DFT (PBE) gives Li₅NiN₂ (lithium nickel nitride) (space group P3̄m1) a formation energy of -0.35 eV/atom. DFT (PBEsol) predicts that AgZnP (space group F-43m) has a lowest optical phonon at the zone centre (negative if imaginary) of 114.9 cm⁻¹. linear response in r2SCAN predicts that Sr₂Rh₂Ir₃B₄ (strontium rhodium iridium boride) (space group F222) has an electron-phonon coupling λ of 0.78. hybrid DFT (HSE06) gives Cs2ZnSnS4 (space group C2) a theoretical band gap of 3.61 eV. hybrid DFT (HSE06) predicts that Ba₂PdO₂Cl₂ (space group I4/mmm) has a theoretical band gap of 0.54 eV. r2SCAN+rVV10 predicts that the Li-Hg-In compound Li₂HgIn₂ (space group I4/mmm) has a volume of 19.8 Å³/atom. r2SCAN+U predicts that Sr₃Co₂O₅Cl₂ (space group Ccce) has a density of 4.76 g/cm³ and an energy above competing phases of -6 meV/atom. PBE+D3(BJ) gives a sheet of alpha-MgCl2 (space group R-3m) (3 layers) a cleavage energy of 0.21 J/m2. r2SCAN+D4 gives Ta₂Te (tantalum telluride) (space group P4/mmm) a density of 12.40 g/cm³ and a states at Fermi level of 0.51 per eV per atom. DFT (r2SCAN) gives BeSi₄As₂ (space group I4₁/amd) a formation energy of -0.15 eV/atom. DFT (r2SCAN) predicts that ScTa3N6 (space group R-3) has a net magnetic moment of 0.00 μB/atom. GW (G0W0@PBE) predicts that Ca₂ZnN₂ (calcium zinc nitride) (space group I4/mmm) has a theoretical smallest direct gap of 1.972 eV. Experimentally, it has a smallest direct gap of 1.9 eV (crystalline Ca2ZnN2, powder). r2SCAN+rVV10 gives BiSb₂AsO₆ (space group P2₁) a density of 6.35 g/cm³ and a cohesive energy of 4.20 eV/atom. DFT (PBEsol) gives ordered In₀.₅Al₀.₅N (space group R3m) (at the lattice parameters of GaAlN₂) a mean distance to the nearest neighbour of 1.872 Å and a mean distance from the In site to its 4 nearest neighbours of 2.003 Å. DFT (r2SCAN) predicts that TaWMo2 (space group Fm-3m) has a phonon-limited resistivity at 300 K of 4.6 μΩ cm. WC predicts that TaNbC (space group P3m1) has a density of states within about 0.2 eV of the Fermi level of 0.300 states/eV per atom and a mean Fermi velocity of 3.504 10⁵ m/s. DFT (PBEsol) predicts that the Mg-Hg-In compound Mg₃Hg₂In (space group Pmma) has a net magnetic moment of 0.00 μB/atom. DFT (PBE) predicts that tetragonal AgInS₂ has a volume of 25.2 Å³/atom. Measurements on it find a volume of 24.16 Å³/atom (diffraction). r2SCAN+rVV10 predicts that ThMnSiN (space group P4/nmm) has a largest atomic moment of 3.22 μB, a magnetisation of 0.00 T, a size of the spin polarisation at Fermi level of 0.0 % and a lead of parallel spins over the best other order of -61 meV per magnetic atom. PBE+rVV10L gives the Sc-Cu compound ScCu₂ (space group I4/mmm) (-0.8% isotropic strain within the (001) plane) a density of states within about 0.2 eV of the Fermi level of 0.402 states/eV per atom, a mean Fermi velocity of 4.909 10⁵ m/s, an energy relative to the unstrained cell of 0.984 meV/atom and a mean in-plane stress, positive in tension of -1.229 GPa. DFT (r2SCAN) predicts that TiAl3-type TaPd₃ has a density of 13.68 g/cm³, an energy above competing phases of -52 meV/atom, a cohesive energy of 5.52 eV/atom and a states at Fermi level of 0.33 per eV per atom. DFT (r2SCAN) gives Mn₂ZnS₃ (manganese zinc sulfide) (space group C2/m) (Immm ordering) (remark: not the ground state) a theoretical band gap of 0.00 eV. PBE+D3(BJ) predicts that a sheet of InSbSeTe₂ (double layer, interlayer rotation 180°, Te at the In top site) has a binding energy of the two layers of 0.412 J/m². r2SCAN+rVV10 gives NaBeSb (sodium beryllium antimonide) (space group P6₃/mmc) a static dielectric constant of 12.4.